| Formula | Space group | Case | Method | Remark | Mean atomic volume [Å^3/atom] | measured |
|---|---|---|---|---|---|---|
| hexagonal WSi₂ | - | -0.8% [112̄0] uniaxial strain | SCAN | - | 13.2 | unstrained WSi2 (I4/mmm): volume = 13.48 Å³/atom (diffraction) |
| PdCu2Au | Fm-3m | - | r2SCAN | - | 13.8 | - |
| monoclinic SbSeBr | P2₁/m, No. 11 | - | r2SCAN+D3(BJ) | - | 30.8 | - |
| YTaRh2 | P4/mmm | - | r2SCAN | - | 18.2 | - |
| orthorhombic VFeRhPt | Pmmm, No. 47 | -0.5% [001] uniaxial strain | PBEsol | doubtful | 13.1 | - |
| monoclinic RbPaTe₂Cl | P2₁/m, No. 11 | - | r2SCAN+rVV10 | - | 38.7 | - |
| tetragonal scheelite LuNbO₄ | - | - | r2SCAN | - | 11.9 | - |
| monoclinic IrBi₂ | P2₁/c, No. 14 | - | r2SCAN+rVV10 | - | 24.7 | - |
| triclinic C₃₆H₂₀Fe₄O₁₂P₂S₂ | P1̄, No. 2 | - | r2SCAN+rVV10 | - | 12.3 | - |
| cubic ZrFeRhIn | F4̄3m, No. 216 | - | MACE-MPA-0 (machine-learned potential) | - | 16.8 | - |
| orthorhombic Cs₂BeTiTe₄ | Fddd, No. 70 | - | r2SCAN+rVV10 | - | 38.5 | - |
| rhombohedral Ti₃CoS₆ | R3̄, No. 148 | - | r2SCAN | - | 16.5 | - |
| Zn4Hg3Se3Te4 | R3m | +2% biaxial strain in the (0001) plane | PBEsol | - | 29.0 | - |
| triclinic C₈H₈Cu₃I₃N₆S | P1̄, No. 2 | - | r2SCAN+rVV10 | - | 13.7 | - |
| trigonal CsP₃O₈ | P3̄, No. 147 | - | r2SCAN | - | 13.8 | - |
| tetragonal IrPtCuAl₆ | P4mm, No. 99 | - | PBEsol | - | 16.8 | - |